Values from experiment

When Rb2TaCl6 (tetragonal, I4/mmm, 18 atoms per cell, 20 K, powder XRD refinement) is measured, the unit cell volume is 493.6 Å³, or 27.42 Å³ per atom.